First-principles data

r2SCAN meta-GGA run on hcp metallic silver, +0.5% biaxial strain in the (0001) plane finished: average DOS within approximately ±0.2 eV of the Fermi level = 0.277 states/eV per atom, mean Fermi speed = 13.76 10⁵ m/s, directionally averaged bare plasma frequency = 9.187 eV, basal-plane Drude plasma energy ħω_p = 9.161 eV, free-carrier plasma energy in the c direction = 9.239 eV, orientation-averaged ρλ product = 8.499 10⁻¹⁶ Ω m²; vs experimental value: unstrained Ag (Fm-3m): plasma energy = 9.2 eV (Drude fit with constant interband permittivity), plasma energy = 9.2 eV (Drude plasma energy); unstrained Ag (phase not stated): plasma energy = 9.01 eV (Drude fit to measurements, epsilon infinity taken as 1)
r2SCAN meta-GGA run on iridium finished: average DOS within approximately ±0.2 eV of the Fermi level = 0.878 states/eV per atom, mean Fermi speed = 8.172 10⁵ m/s, directionally averaged bare plasma frequency = 10.82 eV, orientation-averaged ρλ product = 3.713 10⁻¹⁶ Ω m²; vs experimental value: Ir (Fm-3m): product of resistivity and mean free path = 3.8 10⁻¹⁶ Ω m² (film, 295 K, by Fuchs' model, Fuchs-Sondheimer fit of resistivity against thickness)
r2SCAN meta-GGA run on fluorite-type platinum dialuminide finished: average DOS within approximately ±0.2 eV of the Fermi level = 0.375 states/eV per atom, mean Fermi speed = 10.36 10⁵ m/s, directionally averaged bare plasma frequency = 8.160 eV, orientation-averaged ρλ product = 8.189 10⁻¹⁶ Ω m²
revPBE run on hexagonal rhenium diboride (P6_3/mmc), at 8 GPa finished: average DOS within approximately ±0.2 eV of the Fermi level = 0.207 states/eV per atom
SCAN run on cubic columbium carbide finished: average DOS within approximately ±0.2 eV of the Fermi level = 0.351 states/eV per atom, mean Fermi speed = 8.528 10⁵ m/s
rev-vdW-DF2 run on rock salt titanium(IV) carbide (Fm-3m), +2.4% biaxial strain in the (001) plane finished: average DOS within approximately ±0.2 eV of the Fermi level = 0.154 states/eV per atom, mean Fermi speed = 5.550 10⁵ m/s, directionally averaged bare plasma frequency = 3.473 eV, basal-plane Drude plasma energy ħω_p = 3.502 eV, free-carrier plasma energy in the c direction = 3.412 eV, orientation-averaged ρλ product = 24.71 10⁻¹⁶ Ω m²
rev-vdW-DF2 run on AlCNb2 MAX phase finished: average DOS within approximately ±0.2 eV of the Fermi level = 0.396 states/eV per atom
DFT-LDA run on NiRhRu2 (P3m1) finished: average DOS within approximately ±0.2 eV of the Fermi level = 1.141 states/eV per atom, mean Fermi speed = 3.526 10⁵ m/s
LDA (VWN) run on tantalum disulphide, sheet finished: average DOS within approximately ±0.2 eV of the Fermi level = 0.754 states/eV per atom
WC run on TiVC2 (P4/mmm), on the lattice of TiNbC2 finished: average DOS within approximately ±0.2 eV of the Fermi level = 0.495 states/eV per atom, mean Fermi speed = 3.872 10⁵ m/s
PBE+SOC run on TiW (Cmmm) finished: average DOS within approximately ±0.2 eV of the Fermi level = 1.364 states/eV per atom, mean Fermi speed = 3.828 10⁵ m/s
MS2 run on bcc elemental sodium finished: average DOS within approximately ±0.2 eV of the Fermi level = 0.471 states/eV per atom, mean Fermi speed = 10.58 10⁵ m/s
DFT (PBEsol) run on CNRuTi (P4/mmm), on the lattice of TiHfCN finished: average DOS within approximately ±0.2 eV of the Fermi level = 0.855 states/eV per atom, mean Fermi speed = 2.944 10⁵ m/s, spin polarization near E_F = -32.34 %, largest local magnetic moment (spin contribution) = 0.823 Bohr magnetons
DFT (PBE) run on trinickel silicide (Pm-3m) (remark: doubtful) finished: average DOS within approximately ±0.2 eV of the Fermi level = 0.461 states/eV per atom
DFT (PBE) run on hcp titanium finished: average DOS within approximately ±0.2 eV of the Fermi level = 1.102 states/eV per atom, mean Fermi speed = 2.703 10⁵ m/s
RPBE run on CNTaV (P-6m2) finished: average DOS within approximately ±0.2 eV of the Fermi level = 0.525 states/eV per atom, mean Fermi speed = 4.547 10⁵ m/s
DFT (PBE) run on SrPbO3 (Pm-3m) finished: average DOS within approximately ±0.2 eV of the Fermi level = 0.128 states/eV per atom, relative energy vs. the Cmcm polymorph = 119.9 meV atom⁻¹
DFT-LDA run on SbZr (Fm-3m) finished: average DOS within approximately ±0.2 eV of the Fermi level = 0.624 states/eV per atom, mean Fermi speed = 6.136 10⁵ m/s
PW91 run on Co2GeV (Fm-3m) finished: average DOS within approximately ±0.2 eV of the Fermi level = 0.880 states/eV per atom, mean Fermi speed = 1.825 10⁵ m/s, spin polarization near E_F = 69.76 %, largest local magnetic moment (spin contribution) = 1.072 Bohr magnetons
DFT (PBEsol) run on CaGe (Cmcm), on the lattice of CaSi finished: average DOS within approximately ±0.2 eV of the Fermi level = 0.441 states/eV per atom, mean Fermi speed = 4.141 10⁵ m/s
DFT-LDA run on AgCuAl (P3m1) finished: average DOS within approximately ±0.2 eV of the Fermi level = 0.303 states/eV per atom, mean Fermi speed = 9.114 10⁵ m/s, polycrystalline shear modulus in the Voigt-Reuss-Hill approximation = 40.70 GPa, polycrystalline Young's modulus (Hill) = 110.6 GPa, second-order elastic constant C11 = 184.7 GPa, second-order elastic constant C12 = 108.2 GPa
MS2 run on A15 V3Si (Pm-3n), on the lattice of V3Ge finished: average DOS within approximately ±0.2 eV of the Fermi level = 1.465 states/eV per atom
DFT (PBEsol) run on technetium (Fm-3m) finished: average DOS within approximately ±0.2 eV of the Fermi level = 1.084 states/eV per atom, mean Fermi speed = 6.977 10⁵ m/s, second-order elastic constant C11 = 474.5 GPa, second-order elastic constant C12 = 252.1 GPa, VRH Poisson's ratio = 0.303, longitudinal sound velocity v_l (polycrystalline) = 6.724 km s⁻¹; vs experimental value: Tc (hcp, P63/mmc): Poisson's ratio = 0.316 (polycrystal, 78 K), longitudinal speed of sound = 6220 m/s (polycrystal, 298 K)
DFT (PBE) run on HfTaTi2N4 (I-4m2) finished: average DOS within approximately ±0.2 eV of the Fermi level = 0.435 states/eV per atom